Simulation summary

We ran r2SCAN+rVV10 on K2Na(BF4)3 (P-3c1) and found that its static dielectric constant is 4.
When BiCuSO (P4/nmm) is calculated with LDA, the hole effective mass mh* harmonically averaged over directions is 0.616 m0.
We ran PBE on the (010) face of M'-YTaO₄ (P2/c) (5.4-Å-thick slab) and found that its E_vac − E_VBM is 7.7 eV.
We ran r2SCAN on hcp Mg (P63/mmc) (+1% biaxial strain in the (0001) plane) and found that its mean atomic volume is 23 Å³/atom. Experimentally, unstrained Mg (P63/mmc) has a volume of 23.79 Å³/atom (diffraction).
We ran PET-MAD-S 1.6 (machine-learned potential) on rutile TiO2 (P42/mnm) (-1.5% biaxial strain in the (001) plane) and found that its mean atomic volume is 10 Å³/atom. When unstrained TiO2 (P42/mnm) is measured, the volume is 10.39 Å³/atom (diffraction).
When KHS (P2₁/m) is calculated with HSE06, the computed band gap is 4.5 eV.
When Fe₂TiO₅ (Cc) is calculated with r2SCAN+rVV10, the maximum magnetic moment on an individual atom is 3.81 μ_B, the saturation magnetic polarisation Js is 0.00 T and the energetic preference for ferromagnetism over the lowest-lying alternative ordering is -225 meV per magnetic atom.
When wurtzite GaP (+1.5% [11̄00] uniaxial strain) is calculated with PBE, the computed direct gap Eg,dir is 1.298 eV. In the lab, GaP (P63mc) shows a band gap of 2.19 eV (nanostructure, film, 10 K, photoluminescence excitation).
When NaTl₂NbTe₄ (I4̄2m) is calculated with r2SCAN with spin-orbit coupling, the fraction of the CBM spin texture along a single axis (r2SCAN) is 91 %, the conduction-band-edge spin splitting calculated with r²SCAN is 92 meV, the spin splitting at the top of the valence band with the r2SCAN meta-GGA is 17 meV and the spin-orbit split-off energy ΔSO (r2SCAN) is 0.444 eV.
When Li₂Br₃O₂(ClO₂) (Cm) is calculated with r2SCAN+rVV10, the mean atomic volume is 20 Å³/atom.
When KO₃Br (R3m) (at a pressure of 4.5 GPa) is calculated with PBEsol, the computed direct gap Eg,dir is 2.872 eV.
When WC-type MoP (+4.5% biaxial strain parallel to (101̄0), zero out-of-plane strain) is calculated with PBEsol (remark: without LO-TO splitting), the highest optical phonon frequency at Γ is 358 1/cm. Experiment gives unstrained MoP (P-6m2) a highest zone-centre phonon of 409 cm⁻¹ (single crystal, Raman at room temperature).